Tables give the ionization potential of Cm as 578 kJ/mol.

The ionization potential of the Bk atom is 598 kJ/mol.

For Cf, the ionization potential is 606 kJ/mol.

Es's ionization potential is 614 kJ/mol.